Calculated properties

Formula & Space group & Case & Functional & Remark & Result & experimental value \\
\hline
SrSn$_{2}$As$_{2}$ & #166 & conduction electrons & r²SCAN with spin–orbit coupling & The undoped crystal's own electrons and holes change the coefficient by 10 μV/K or more up to 10¹⁹ per cm³ at 300 K, up to 10²⁰ at 600 K and up to 10²⁰ at 900 K, and the second set's often at heavier doping and lower temperature too. Those values hang on the gap, and on giving electrons and holes the same relaxation time. r2SCAN usually makes a gap too narrow. HSE06 gives these bands a gap of 0.03 eV & highest power factor over relaxation time (300 K) 24 ×10¹⁰ W/(m K² s); highest power factor over relaxation time (600 K) 53 ×10¹⁰ W/(m K² s); highest power factor over relaxation time (900 K) 83 ×10¹⁰ W/(m K² s) & - \\
Mg$_{6}$Cu$_{7}$ & #166 & - & r²SCAN & metallic, and in good metals electrons carry most of the heat & bulk over shear modulus 2.60; longitudinal sound speed 5.05 km/s; transverse sound speed 2.55 km/s; mean sound speed 2.86 km/s; Debye temperature 344 K; minimum lattice thermal conductivity 0.92 W/(m K) & - \\
HfAuZn$_{2}$ & #216 & - & LDA & - & theoretical band gap 0.00 eV & - \\
Mg$_{2}$ScO$_{2}$(BO$_{3}$) & #55 & - & r²SCAN & - & highest polar longitudinal frequency 1352 cm-1 & - \\
Al$_{0.733}$Ru$_{0.267}$As & #216 & disordered solid solution & r²SCAN & - & mean nearest neighbour distances (Al–As) 2.46 Å; mean nearest neighbour distances (Ru–As) 2.38 Å & - \\
Sr$_{7}$SiN$_{6}$ & #60 & - & r²SCAN & - & electron mass (along c) 0.35 m_e; electron mass (along b) 0.37 m_e; electron mass (along a) 0.42 m_e & - \\
UCI & #12 & - & r²SCAN+rVV10 & - & volume 24.3 Å³/atom & - \\
NaTcF$_{5}$ & #15 & - & r²SCAN shifted to the HSE06 gap & - & refractive index at 589 nm (at 3° from c) 1.51; refractive index at 589 nm (along b) 1.55; refractive index at 589 nm (nearly perpendicular to the bc plane) 1.56 & - \\
CrB-type YGe & - & - & r²SCAN & - & percent change of axes for 1 percent of volume (a) 0.27; percent change of axes for 1 percent of volume (b) 0.35; percent change of axes for 1 percent of volume (c) 0.38 & - \\
RbAuZrTe$_{3}$ & #11 & - & r²SCAN+rVV10 & - & field gradient Vzz (Rb) -2.04 ×10²¹ V/m²; field gradient's asymmetry (Rb) 0.46; quadrupole coupling size (Rb) 6.58 MHz; highest NQR line (Rb) 3.40 MHz; field gradient Vzz (Zr) -4.98 ×10²¹ V/m²; field gradient's asymmetry (Zr) 0.17 & - \\
Cu$_{2}$SnSiAs$_{4}$ & #82 & - & r²SCAN & - & mean Bader basin volume (Cu) 15.6 Å³; mean Bader basin volume (Sn) 24.4 Å³; mean Bader basin volume (Si) 14.7 Å³; mean Bader basin volume (As) 26.4 Å³ & - \\
B2 TiCo & - & - & rev-vdW-DF2 & - & formation energy -0.41 eV/atom & formation enthalpy -82.6 kJ/mol, or -0.428 eV/atom (298 K, direct synthesis calorimetry) \\
tetragonal NbPd$_{3}$ (001) on a titanium dioxide (112) (I4$_{1}$/amd) substrate & - & - & r²SCAN+rVV10 & - & shortest distance across 1.92 Å; interface dipole -0.711 eV & - \\
Ca2SnGeO6 & I4/m & - & MACE-MPA-0 (machine-learned potential) & - & formation energy -2.35 eV/atom & - \\
orthorhombic disilicon dinitride oxide (110) on an orthorhombic GeAsSe (001) substrate & - & - & r²SCAN+rVV10 & - & work of separation 0.71 J/m²; shortest distance across 2.47 Å; interface dipole 1.44 eV & - \\
CaY6ZrON7 & P4/mmm & - & r²SCAN+rVV10 & - & net magnetic moment 0.00 μB/atom & - \\
CsRbCaBr$_{4}$ & #107 & - & rSCAN & - & formation energy -2.23 eV/atom & - \\
La$_{3}$Cu$_{2}$Au & #164 & - & r²SCAN & - & field gradient Vzz (Cu) 0.08 ×10²¹ V/m²; field gradient's asymmetry (Cu) 0.00; quadrupole coupling size (Cu) 0.411 MHz; highest NQR line (Cu) 0.205 MHz & - \\
Sr$_{2}$MgPt & #63 & - & r²SCAN & - & mean Bader charge (Sr) 1.20 e; mean Bader charge (Mg) 0.33 e; mean Bader charge (Pt) -2.72 e & - \\
TiFeN & P4/nmm & spins parallel & MS1 & - & density of states within about 0.4 eV of the Fermi level 0.487 states/eV per atom; spin polarisation near the Fermi level -18.18 %; largest spin moment on one atom 2.477 μB & - \\
Sc$_{2}$Pd$_{3}$Au$_{3}$ & #155 & - & r²SCAN & - & reflectance (450 nm) 47 %; reflectance (550 nm) 52 %; reflectance (633 nm) 52 %; reflectance (650 nm) 52 % & - \\
PrNdTe$_{2}$ & #166 & - & r²SCAN+rVV10 & - & formation energy -1.70 eV/atom & - \\
Hf$_{2}$SnSe$_{6}$ & #162 & ultrathin sheet, 1L & rVV10 & - & cleavage energy 0.36 J/m2 & - \\
SrMgB2O5 & P21/c & (10-1) surface, ending in half a plane of Sr over Mg, O, O, O, B4O4, O, O, O, Mg and 2 Sr & r²SCAN & - & surface energy 1.08 J/m2 & - \\